First-principles data

Calculations on Sr2AlZrO6 [Fm-3m, #225] with r2SCAN (remark: metallic, and in good metals electrons carry most of the heat) yield an electronic heat conductivity λe at room temperature by the Wiedemann–Franz–Lorenz law of 22 W/m-K, a Pugh's ductility index (B/G) of 1.84, a longitudinal wave velocity of 7.41 km s⁻¹, a speed of sound (transverse waves) of 4.16 km s⁻¹, a vm of 4.63 km s⁻¹, a TD of 594 K and a theoretical minimum κL of 1.6 W/m-K. With r2SCAN, we obtain for InTi3N2 [P63/mmc] (remark: metallic, and in good metals electrons carry most of the heat) an electronic heat conductivity λe at room temperature by the Wiedemann–Franz–Lorenz law of 8.8 W/m-K, a Pugh's ductility index (B/G) of 1.50, a longitudinal wave velocity of 7.35 km s⁻¹, a speed of sound (transverse waves) of 4.36 km s⁻¹, a vm of 4.83 km s⁻¹, a TD of 617 K and a theoretical minimum κL of 1.6 W/m-K. With r2SCAN, we obtain for Nb3WMo4 [P4/mmm, #123] (remark: metallic, and in good metals electrons carry most of the heat) an electronic heat conductivity λe at room temperature by the Wiedemann–Franz–Lorenz law of 150 W/m-K, a Pugh's ductility index (B/G) of 2.54, a longitudinal wave velocity of 5.87 km s⁻¹, a speed of sound (transverse waves) of 2.98 km s⁻¹, a vm of 3.34 km s⁻¹, a TD of 391 K and a theoretical minimum κL of 1.0 W/m-K. With r2SCAN, we obtain for dhcp Cu (remark: metallic, and in good metals electrons carry most of the heat) an electronic heat conductivity λe at room temperature by the Wiedemann–Franz–Lorenz law of 370 W/m-K, a Pugh's ductility index (B/G) of 2.93, a longitudinal wave velocity of 5.08 km s⁻¹, a speed of sound (transverse waves) of 2.46 km s⁻¹, a vm of 2.76 km s⁻¹, a TD of 365 K and a theoretical minimum κL of 1.1 W/m-K. In experiments on Cu (Fm-3m), the transverse speed of sound is 2325 m/s, or 2.325 km/s (298 K, annealed) and the mean speed of sound is 2.612 km/s (Debye average of CRC Handbook measured speeds). In experiments on Cu (fcc, Fm-3m), the longitudinal speed of sound is 4760 m/s, or 4.76 km/s and the Debye temperature is 315 K (mean value).